Laboratory data

When PH3O4 (P212121, 64 atoms per cell, 295 K, diffraction) is measured, the unit cell volume is 585.8 Å³.

When Ge2Sb2Te5 (P-3m1, Z = 1, selected-area electron diffraction) is measured, the unit cell volume is 270.1 Å³.

When C8H7N3O3S (P-1, Z = 2, 293 K, diffraction) is measured, the unit cell volume is 485.9 Å³.

Researchers measured CeCuAl3 (I4mm, 10 atoms per cell, single crystal, single-crystal X-ray diffraction) and found that its unit cell volume is 192.3 Å³.